[r²SCAN+U+rVV10] monoclinic NaCoCl3 (#15): energy above the convex hull = 66 meV per atom, crystal density = 2.49 g cm⁻³
[r²SCAN+U+rVV10] C12H16I3KMnO15 (P1): energy above the convex hull = 160 meV per atom, crystal density = 2.59 g cm⁻³, formation energy with SOC = -0.823 eV atom⁻¹
[HSE06] rhombohedral RbKBi(BO3)(CO3) (#166): computed min. direct gap = 4.76 eV
[r²SCAN+rVV10] Rb2KSbSe4 (I-42m): effective mass of electrons = 0.79 m0
[r²SCAN + spin-orbit coupling] orthorhombic NbIrS4 (#31) (remark: The undoped crystal's own electrons and holes change the coefficient by 10 μV/K or more up to 10¹⁸ per cm³ at 300 K, up to 10²⁰ at 600 K and up to 10²⁰ at 900 K, and the second set's often at heavier doping and lower temperature too. Those values, of which some even have their sign reversed, hang on the gap, and on giving electrons and holes the same relaxation time. r2SCAN usually makes a gap too narrow. HSE06 gives these bands a gap of 0.85 eV): intrinsic σ/τ along c at room temperature = 0.00075 ×10¹⁸ per Ω m s, intrinsic σ/τ along c at 600 K = 0.056 ×10¹⁸ per Ω m s, intrinsic σ/τ along c at 900 K = 0.24 ×10¹⁸ per Ω m s
[r²SCAN with HSE06 band edges] trigonal BiGaTeO6 (#149), Bi(Ga) defect (remark: further charges may be stable): ZPL of the conduction-band-to-defect transition (initial charge state +2) = 2.17 eV, reorganization energy for electron capture by the q = +2 defect = 1.08 eV, ⟨ħω⟩ (e⁻ capture, initial q = +2) = 72 meV, lower bound on the HR factor for electron capture at charge +2 = 15.1, classical barrier for nonradiative electron capture in the +2 charge state = 0.27 eV, PL band maximum ħω_max for radiative capture of a CBM electron in charge state +2 = 1.09 eV
[r2SCAN] MnPd7Sb2As2 (I4/mmm), 121Sb Mössbauer spectrum: Sb isomer shift relative to InSb = -1.55 mm/s, electric quadrupole interaction parameter eQV_zz for antimony = 3.04 mm/s, main component V_zz of the EFG tensor at Sb = -6.93 ×10²¹ V/m², η_Q(Sb) = 0.00
[r2SCAN] tetragonal Zr2Si2SeS (#99): main component V_zz of the EFG tensor at Si = -4.90 ×10²¹ V/m², η_Q(Si) = 0.03, main component V_zz of the EFG tensor at Se = -1.04 ×10²¹ V/m², η_Q(Se) = 0.00, main component V_zz of the EFG tensor at S = -2.70 ×10²¹ V/m², η_Q(S) = 0.00
[LDA] rhombohedral Pb3Sn2STe4 (#160), (11-20)-oriented surface, 6.7 Å thin film: computed band gap = 0.55 eV
[r2SCAN] monoclinic ordered IrSn0.75Si0.25 (#6): D(E_F) = 0.37 per eV per atom
[PBEsol] tetragonal Sc4Ga2O (#139): C33 = 158.9 GPa, C44 = 31.27 GPa, VRH Poisson's ratio = 0.267, longitudinal wave velocity of the polycrystalline aggregate = 6.063 km s⁻¹, S-wave velocity of the polycrystalline material = 3.417 km s⁻¹, θ_D from elastic constants = 431.9 K
[r2SCAN] tetragonal BaCu2O2 (#141): unit-cell parameter a = 5.730 Å, unit-cell edge length c = 10.03 Å, crystal density = 5.977 g cm⁻³, ⟨d_NN⟩ = 1.987 Å; vs experimental value: a = 5.722, c = 10.064 Å (diffraction)
[HSE06] CaMg2(PO4)2 (P-3): high-frequency dielectric constant = 2.34, real part of the refractive index = 1.53, birefringence Δn = 0.001, reflectance in the transparent region below the gap = 0.044, electronic polarizability volume = 12.9 Å³ per formula unit
[r2SCAN] LaZn3Ga (I4mm): magnitude of C_Q(Ga) = 11.6 MHz, highest pure quadrupole resonance frequency of gallium = 5.78 MHz
[HSE06] monoclinic Ca2YAgSe4 (#10): computed band gap = 1.61 eV
[r2SCAN] TcCo5In2 (I4/mmm): max. atomic moment = 2.29 μB, saturation magnetization = 1.01 T, abs((N_↑ − N_↓)/(N_↑ + N_↓)) at E_F = 25 %, lowest energy among non-FM spin configurations, referenced to FM = 23 meV per magnetic atom